LaHg2Si2 (I4/mmm) / r2SCAN / cell volume per atom: 22.9 Å³/atom
BaAu$_2$ (No. 191) / r2SCAN / cell volume per atom: 28.4 Å³/atom [expt.: volume = 27.44 Å³/atom (diffraction)]
CrCsO2 (I-42d) / r²SCAN+U / cell volume per atom: 18.2 Å³/atom
Tl$_3$AsSe$_3$ (No. 160), treated as non-magnetic / PBE / cell volume per atom: 31.5 Å³/atom [expt.: Tl3AsSe3 (R3m): volume = 28.50 Å³/atom (diffraction)]
PI3 (R-3) / LDA (remark: doubtful: this method may have relaxed the cell to another structure than the given one) / cell volume per atom: 32.9 Å³/atom
cubic Nb$_3$Sn / PET-MAD-S 1.6 (machine-learned potential) / cell volume per atom: 18.8 Å³/atom [expt.: volume = 18.64 Å³/atom (diffraction)]
TiGe$_2$O$_6$ (No. 15) / PET-OMat-S (machine-learned potential) / cell volume per atom: 13.3 Å³/atom
K$_2$Pd$_5$Se$_6$ (No. 166) / r2SCAN / cell volume per atom: 23.0 Å³/atom